compound  space group  system  measured  functional  remark  result
GeSi5  P3m1  -1.5% biaxial strain in the (0001) plane  -  PBEsol on HSE06 bands + spin-orbit coupling  doubtful  spherically averaged electron mobility μ_n (300 K) 993.4 cm2/V·s; electron mobility (strain-plane average, 300 K) 879.8 cm2/V·s; μ_n (300 K, normal to strain plane) 1221 cm2/V·s
wurtzite CdSe  P63mc  -  electron mobility 650 cm²/(V s) (300 K, undoped), electron mobility 650 cm²/(V s) (295 K), electron mobility 650 cm²/(V s) (hexagonal (α)), hole mobility 50 cm²/(V s) (300 K)  PBEsol on HSE06 bands + spin-orbit coupling  -  spherically averaged electron mobility μ_n (300 K) 705.5 cm2/V·s; basal-plane component of the electron mobility tensor at 300 K 696.9 cm2/V·s; electron mobility (∥ c, 300 K) 722.8 cm2/V·s; μ_e along the stress axis at 300 K 696.9 cm2/V·s; electron mobility μ_e at 300 K averaged over directions normal to the stress axis 709.8 cm2/V·s; directionally averaged hole mobility at 300 K 37.94 cm2/V·s
BeSe  P-3m1  -  -  PBEsol on HSE06 bands + spin-orbit coupling  doubtful  spherically averaged electron mobility μ_n (300 K) 143.7 cm2/V·s; basal-plane component of the electron mobility tensor at 300 K 197.0 cm2/V·s; electron mobility (∥ c, 300 K) 37.15 cm2/V·s
Cs1 S2 Y1  R-3m  -  -  PBEsol on HSE06 bands + spin-orbit coupling  -  spherically averaged electron mobility μ_n (300 K) 40.05 cm2/V·s; basal-plane component of the electron mobility tensor at 300 K 43.01 cm2/V·s; electron mobility (∥ c, 300 K) 34.13 cm2/V·s